According to r2SCAN meta-GGA, VGaO2 [R-3m] has a mean atomic volume of 10.9 Å^3/atom.
At the DFT (PBEsol) level, magnesium cadmium sulfide (MgCd2S3) [P3m1, #156] (under biaxial strain of -1% in the (0001) plane) shows a mean atomic volume of 23.7 Å^3/atom.
At the HSE06 hybrid DFT level, intermetallic Cu5Zn4In [P4/mmm, #123] (+1.6% uniaxial strain parallel to [110]) shows a mean atomic volume of 13.9 Å^3/atom.
According to r2SCAN meta-GGA, Sc4Rh2PtAu [R-3m] has a mean atomic volume of 17.6 Å^3/atom.
According to r2SCAN meta-GGA, Co2ZnSi [Fm-3m] has a mean atomic volume of 10.8 Å^3/atom.
At the r2SCAN meta-GGA level, intermetallic HfZr3Co4 [Pmmm, #47] shows a mean atomic volume of 16.4 Å^3/atom.
At the r2SCAN meta-GGA level, uranium iron silicide (U6Fe16Si7) [Fm-3m, #225] shows a mean atomic volume of 14.5 Å^3/atom.
At the r2SCAN meta-GGA level, Ca9In2O12 [P1] shows a mean atomic volume of 14.0 Å^3/atom.
At the r2SCAN meta-GGA level, VCaO3F [P-62c, #190] shows a mean atomic volume of 12.8 Å^3/atom.
According to DFT (PBEsol), SnGe4Se5 [Immm, #71] has a mean atomic volume of 22.4 Å^3/atom.
According to r2SCAN meta-GGA, intermetallic Sr3RhAu2 [Pnma, #62] has a mean atomic volume of 28.8 Å^3/atom.
In experiments on unstrained SnO2 (P42/mnm), the volume is 11.92 Å³/atom (diffraction). At the rigid-ion Morse (force field) level, rutile tin dioxide [P4_2/mnm, #136] (+1.6% uniaxial strain parallel to [110]) shows a mean atomic volume of 12.1 Å^3/atom.
Experiment gives BeCl2 (Ibam) a volume of 22.58 Å³/atom (diffraction). At the vdW-DF3-opt2 level, α-beryllium chloride [Ibam, #72] shows a mean atomic volume of 21.3 Å^3/atom.
According to r2SCAN meta-GGA, intermetallic V5MoFe4 [P4/mmm, #123] has a mean atomic volume of 13.1 Å^3/atom.
At the PET-OMat-S (machine-learned potential) level, Cr3Ir13 [Amm2] shows a mean atomic volume of 14.1 Å^3/atom.
According to r2SCAN+SOC, intermetallic NbAuAl2 [P4/mmm, #123] has a mean atomic volume of 16.0 Å^3/atom.
At the r2SCAN meta-GGA level, scandium manganese phosphide (ScMn6P4) [P-6m2, #187] shows a mean atomic volume of 13.0 Å^3/atom.
At the GAM level, In2GaAlP4 [P3m1] (at 4 GPa) shows a mean atomic volume of 22.2 Å^3/atom.
According to HSE06 hybrid DFT, barium yttrium bismuth oxide (Ba4YBiO8) [Cmmm, #65] has a mean atomic volume of 17.6 Å^3/atom.
According to HSE06 hybrid DFT, Cd5S2Se3 [R-3m, #166] has a mean atomic volume of 21.9 Å^3/atom.
Experiment gives AgTaO3 (R3c) a volume of 12.10 Å³/atom (diffraction). According to r2SCAN meta-GGA, AgTaO3 (silver tantalate) [Pm-3m, #221] has a mean atomic volume of 12.4 Å^3/atom.
At the PET-OMat-S (machine-learned potential) level, MgCaH2N2 [Pnnm, #58] shows a mean atomic volume of 9.6 Å^3/atom.
According to r2SCAN meta-GGA, hafnium palladium bismuth antimonide (Hf3Pd4Bi2Sb2) [I-42m, #121] has a mean atomic volume of 23.4 Å^3/atom.
At the r2SCAN meta-GGA level, intermetallic MgGa12Al7 [R-3, #148] shows a mean atomic volume of 18.1 Å^3/atom.
At the r2SCAN+rVV10 level, Be2TeSe [Pmn21] shows a mean atomic volume of 19.6 Å^3/atom.
According to DFT (PBEsol), intermetallic ScNi2In [Immm, #71] has a mean atomic volume of 14.8 Å^3/atom.
At the r2SCAN+U level, BaFe3(PO4)3 [Imma] shows a mean atomic volume of 12.5 Å^3/atom.
According to r2SCAN meta-GGA, YTa3N6 [P21/m] has a mean atomic volume of 11.4 Å^3/atom.
At the r2SCAN+rVV10 level, CdAu2I4 [I-4] shows a mean atomic volume of 35.2 Å^3/atom.
According to HSE06 hybrid DFT, AuBaSeF [P4/nmm, #129] has a mean atomic volume of 22.2 Å^3/atom.
At the r2SCAN meta-GGA level, rubidium lithium chromium oxide (RbLi2CrO4) [I-42m, #121] (antiferromagnetic order between adjacent (110) planes) shows a mean atomic volume of 13.2 Å^3/atom.
At the r2SCAN meta-GGA level, lanthanum ruthenium indium boride (LaRu2In2B) [P4/mmm, #123] shows a mean atomic volume of 18.7 Å^3/atom.